Calculated properties

Ti3WO(110) surface [Pm-3m, No. 221] | r2SCAN | workfunction: 3.17 eV
AgAuTeSe3 [P21/m, No. 11], negative charge carriers (e⁻) | r2SCAN + SOC (remark: The undoped crystal's own electrons and holes change the coefficient by 10 μV/K or more up to 10¹⁹ per cm³ at 300 K, up to 10²⁰ at 600 K and up to 10²⁰ at 900 K, and the second set's often at heavier doping and lower temperature too. Those values, of which some even have their sign reversed, hang on the overlap, and on giving electrons and holes the same relaxation time. r2SCAN can close a real gap. HSE06 gives these bands a gap of 0.28 eV) | Seebeck coefficient α for a doping density of 1e+18/cm³ at 600 K: 10 μV K⁻¹ | Seebeck coefficient α for a doping density of 1e+19/cm³ at 600 K: -13 μV K⁻¹ | Seebeck coefficient α for a doping density of 1e+20/cm³ at 600 K: -125 μV K⁻¹ | Seebeck coefficient α for a doping density of 1e+21/cm³ at 600 K: -72 μV K⁻¹
NaHgMnCl5 [C2/c, No. 15] | r2SCAN+U+rVV10 | E_form: -1.35 eV per atom
ScNiRuAl [F-43m, No. 216] | r2SCAN | NN Ni–Al separation: 2.64 Å | NN Sc–Ni separation: 2.64 Å | NN Sc–Ru separation: 2.64 Å
La2Pd4AgZn3 [P-4m2, No. 115] | r2SCAN | width of the hyperbolic region: 0.00 eV | mean interband ε″ (800–2500 nm): 43
wurtzite CdTe [P63mc, No. 186], biaxial ε∥ = -0.75%, (11-20) plane | Stillinger-Weber (force field) | volume: 34.1 A^3/atom; vs observed: unstrained CdTe (F-43m): volume = 34.01 Å³/atom (diffraction)
sinoite (Si2ON2), nitrogen vacancy (V_N) | DD-RSH-CAM (remark: further charges may be stable) | ZPL position for electron capture by a center of charge +1: 4.09 eV | Franck–Condon relaxation energy on electron trapping by the +1 charge state: 1.42 eV | avg. phonon energy (e⁻ capture at q = +1): 82 meV | Huang–Rhys factor S (lower bound, electron capture, q = +1): 17.3 | classical electron capture barrier for charge state +1: 1.25 eV | peak photon energy emitted if electron capture by the +1 charge state is radiative: 2.67 eV
HfPdZn4(101) surface [P4/mmm, No. 123], 11.5 Å thin film | PBEsol | specific surface energy: 1.65 J m-2
Ga2Al4N3As3 [Pmm2] | PBEsol | lowest optical phonon frequency at Γ (imaginary shown as negative): 54.52 cm^-1
TiNiCuSn [F-43m] | r2SCAN | bulk modulus B0: 155 GPa
InGaAlSb3 [Cc, No. 9] | PET-MAD-S 1.6 (machine-learned potential) | lowest optical phonon frequency at Γ (imaginary shown as negative): 39.42 cm^-1
Ca2NbPt3Ge4 [P-4m2, No. 115] | r2SCAN | real part of the dielectric function at 633 nm: 1.6 | imaginary part of the dielectric constant at a wavelength of 633 nm: 20
GdNbO4 [I41/amd, No. 141], cell parameters taken from GdVO4 | SevenNet-l3i5 (machine-learned potential) | lowest optical phonon frequency at Γ (imaginary shown as negative): -87.62 cm^-1
AuCrS4 [P2/m] | r2SCAN shifted to the HSE06 gap | n∞: 3.15 | high-frequency relative permittivity: 9.91 | refractive index n (λ = 589 nm): 3.86 | double refraction at long wavelengths: 0.464 | birefringence at a wavelength of 589 nm: 0.858 | threshold energy for direct absorption of 1 per micrometer: 1.82 eV
WO3(001) on Si(110), lattice match 3 | r2SCAN+rVV10 with HSE06 band edges | VBM of the film relative to the substrate: -1.66 eV | CBM of the film relative to the substrate: -1.11 eV
defect spinel Zn2Ti3O8, titanium self-interstitial (Ti_i) | r2SCAN with HSE06 band edges (remark: further charges may be stable) | (4+/3+) thermodynamic transition level above the valence band edge: 3.05 eV | (4+/3+) thermodynamic transition level below the conduction band edge: 1.37 eV | (3+/2+) thermodynamic transition level above the valence band edge: 3.34 eV | (3+/2+) thermodynamic transition level below the conduction band edge: 1.08 eV | (2+/+) thermodynamic transition level above the valence band edge: 4.20 eV
NaZrVO5 [C2/c, No. 15] | r2SCAN | NN V–O separation: 1.71 Å | NN Zr–O separation: 2.01 Å | NN Na–O separation: 2.26 Å
ordered AlP0.6Sb0.4 [R3m, No. 160] | mBEEF | directionally averaged hole effective mass (harmonic mean): 0.310 m₀
monoclinic HfO2 [P21/c], N on O's site next to Si on Hf's site | PBE0 (remark: some electrons of N_O–Si_Hf(-3) may be the host's own; some electrons of Si_Hf(-2) may be the host's own) | binding energy Eb ((N_O-Si_Hf)^{3-} from N_O^{-} + Si_Hf^{2-}, > 0 is attractive): -0.71 eV
Hf2TiRh3 [P4/mmm] | PBEsol | lowest optical phonon frequency at Γ (imaginary shown as negative): 60.22 cm^-1
RhNiZn2(110) surface [Fm-3m, No. 225], 6.2 Å thin film | PBEsol+DMFT | maximum dynamically screened moment of a d shell in the paramagnetic state: 0.183 Bohr magnetons | max. d-shell μ_inst: 1.022 Bohr magnetons | quasiparticle mass renormalization: 1.504
Ca4Ag2AuZn [R-3m, No. 166] | r2SCAN | Fermi-level DOS including spin-orbit effects: 0.71 per eV per atom
alpha-Si3N4, interstitial tantalum atom (Ta_i) | r2SCAN with HSE06 band edges (remark: further charges may be stable) | ZPL position for electron capture by a center of charge +2: 3.37 eV | Franck–Condon relaxation energy on electron trapping by the +2 charge state: 0.53 eV | avg. phonon energy (e⁻ capture at q = +2): 82 meV | Huang–Rhys factor S (lower bound, electron capture, q = +2): 6.5 | classical electron capture barrier for charge state +2: 3.82 eV | peak photon energy emitted if electron capture by the +2 charge state is radiative: 2.84 eV
Mg2CdZn2Se5 [Imm2, No. 44] | r2SCAN+rVV10 | average vibrational frequency of the magnesium atoms: 255 cm^-1 | average vibrational frequency of the cadmium atoms: 102 cm^-1 | average vibrational frequency of the zinc atoms: 143 cm^-1 | average vibrational frequency of the selenium atoms: 148 cm^-1
Cu3Ir3S8 [R-3m] | r2SCAN | ratio of absorption cross-section to particle volume for a small sphere suspended in water at wavelengths of 400 to 700 nm: 12 μm²/μm³ | ratio of absorption cross-section to particle volume for a small sphere suspended in water at wavelengths of 700 to 1350 nm: 9.7 μm²/μm³
In3PuS6 [P21/m, No. 11] | r2SCAN | average volume of indium atoms by Bader partitioning: 15.6 Å3 | average volume of plutonium atoms by Bader partitioning: 19.6 Å3 | average volume of sulfur atoms by Bader partitioning: 25.8 Å3
Mg2Pd21P6 [Fm-3m, No. 225] | r2SCAN | modulus of elasticity in shear: 44.0 GPa | modulus of elasticity: 122 GPa | Poisson's ratio: 0.38 | density: 9.48 g/cm^3 | bulk modulus under hydrostatic loading: 168 GPa | universal anisotropy index A^U: 0.03
hexagonal VSi2 | r2SCAN+D4 | E_form: -0.51 eV per atom; vs observed: formation enthalpy = -125.6 kJ/mol (hexagonal)
AgMgCl3(0001) surface [R-3, No. 148] | r2SCAN+rVV10 | VBM depth below vacuum: 7.45 eV
Cs2RbPuF6 [Fm-3m, No. 225] | r2SCAN+U | magnetic moment per atom: 0.50 μB per atom
Ga2AsP(100) [zincblende (110)]/CeO2(110) stack | r2SCAN+rVV10 | work per unit area to separate the interface into two free surfaces: 1.53 J m-2 | shortest film–substrate distance: 1.90 Å | interface dipole potential step ΔV: 1.90 eV
Mg2AsCl(112) surface [I-42d, No. 122] | r2SCAN+rVV10 | specific surface energy: 0.49 J m-2